Computed values

[r2SCAN] K3ClI2 (space group P-3m1), +2.4% biaxial strain in the (11-20) plane: static dielectric constant = 5.5
[PBEsol] NbWSi4 (space group Cmmm) (remark: without LO-TO splitting): highest-frequency Γ mode without LO–TO splitting = 400 cm^-1
[PBE] In (space group I4/mmm, #139): cell volume per atom = 28.0 Å^3/atom; vs expt.: volume 26.02 Å³/atom (diffraction)
[r2SCAN] Na3FeAgH6 (space group R-3m): density = 2.92 g/cc, ΔE vs. competing phases = 84 meV per atom, cohesive energy = 2.37 eV/atom